Formula; Space group; System; expt.; Method; Result
Cs2InBiH2; Imm2; -; -; G₀W₀@r2SCAN (with r2SCAN's spin-orbit coupling added); "calculated lowest direct energy gap at the G0W0 level including spin–orbit interaction 1.83 eV; calculated offset of the smallest direct gap above the band gap in G0W0 with SOC 0.02 eV"
Ba3SrO4; Pm-3m; -; -; DFT-PBEsol; "mass per unit volume 5.900 g/cm^3; mean nearest-neighbour distance 2.707 Å; cell length a 5.413 Å; mean interatomic distance between strontium and its 6 nearest neighbouring atoms 2.707 Å; mean interatomic distance between barium and its 6 nearest neighbouring atoms 2.707 Å"
Hg2SeS; P-4m2; -; -; r2SCAN+rVV10; magnetization M 0.00 μB/atom
BaZn3SnN4; Cm; -; -; DFT-r2SCAN; energy relative to competing phases 27 meV atom⁻¹
V2O4F; Pmmn; double counting: fixed, kelvin: 600; -; PBEsol+DMFT at 600 K with a fixed double counting, paramagnetic; "paramagnetic DMFT band gap 0.0 eV; DMFT mass enhancement 1.7; DMFT-calculated electronic heat capacity coefficient per f.u. 11.6 mJ/(mol K²); largest persistent on-site moment along one axis in the paramagnetic DMFT solution 0.4 Bohr magnetons; largest DMFT instantaneous on-site magnetic moment (z component) 1.55 Bohr magnetons"
zinc-blende AlAs; F-43m; -2.4% uniaxial strain along [110]; -; PET-OMAD-S (machine-learned potential); "total energy per atom referenced to zero strain 4.298 meV atom⁻¹; σ (uniaxial, tension positive) -2.483 GPa"
LuCo3O6; Cmcm; -; -; DFT-r2SCAN; "mass per unit volume 7.08 g/cm^3; energy relative to competing phases 16 meV atom⁻¹; atomization energy per atom 5.50 eV per atom"
NiAl2GeO6; R3; -; -; r2SCAN+U; E_f -2.51 eV per atom
K3CrO4 (potassium hypochromate); Pnma; -; -; r2SCAN+U; "mass per unit volume 2.85 g/cm^3; energy relative to competing phases -47 meV atom⁻¹"
Li2ZnAlSi2; P-4m2; -; -; a learned potential, on a structure that the potential relaxed and DFT didn't; "equilibrium volume V0 from ML force field relaxation only (no DFT relaxation) 16.67 Å³ per atom; E_f (MLIP energy and geometry, not DFT-relaxed) -0.045 eV per atom; MLP-predicted formation energy with respect to competing phases for a structure relaxed by the MLP only, without DFT 178 meV atom⁻¹"
Ga2TeSe; R3m; atomically thin sheet, 2 layers; -; PET-OMat-S+D3(BJ) (machine-learned potential); cleaving energy 0.32 J/m²
Ba2TiO4 (barium orthotitanate); Fmm2; -; Ba2TiO4 (P21/c): formation enthalpy = -2243 kJ/mol; DFT-r2SCAN; E_f -3.27 eV per atom
TcSb; P6_3/mmc; -; -; DFT-r2SCAN; "constant-volume dP/dT at 300 K calculated with the r2SCAN functional 3.58 MPa/K; absolute value of the r²SCAN mean coefficient of linear thermal expansion (CLTE) at 300 K 7.8 ppm/K"
SiC (silicon carbide); P-6m2; -; SiC (phase not stated): formation enthalpy = -15 kcal/mol, or -0.325 eV/atom (298 K); r2SCAN+rVV10; E_f -0.21 eV per atom
YCoH3; Cmcm; -; -; DFT-PBE; "mass per unit volume 5.41 g/cm^3; energy relative to competing phases 12 meV atom⁻¹; atomization energy per atom 3.68 eV per atom"
ScAl2N3; P3m1; +3% uniaxial strain along [0001]; -; PBE0; calculated band gap 4.80 eV
Ca4Al6O12Te; I-43m; -; -; DFT-r2SCAN; cell volume per atom 16.7 Å³ per atom
titanite-type CaGe2O5; C2/c; -; CaGe2O5 (phase not stated): density = 4.86 g/cm³; DFT-r2SCAN; "mass per unit volume 4.83 g/cm^3; energy relative to competing phases -10 meV atom⁻¹; atomization energy per atom 5.29 eV per atom"
KBeF3 (potassium trifluoroberyllate); Cmc2_1; -; -; r2SCAN+rVV10; E_f -3.40 eV per atom
CsYCd3Te5; R3m; -; -; DFT-r2SCAN; "mass per unit volume 5.34 g/cm^3; energy relative to competing phases 23 meV atom⁻¹; atomization energy per atom 2.93 eV per atom"
Hf2Bi; C2/m; no spin; -; r2SCAN+rVV10; cell volume per atom 23.4 Å³ per atom
Ti2Ta3Ir3; P63/mcm; -; -; DFT-r2SCAN; "mass per unit volume 15.38 g/cm^3; energy relative to competing phases 105 meV atom⁻¹; atomization energy per atom 7.47 eV per atom; Fermi-level density of states 0.61 per eV per atom"
fcc calcium; -; -; -; DFT-r2SCAN; electronic DOS in a window of about ±0.4 eV centered on the Fermi energy 1.052 states/eV per atom
NaVWO6; P-1; -; -; DFT-r2SCAN; magnetization M 0.00 μB/atom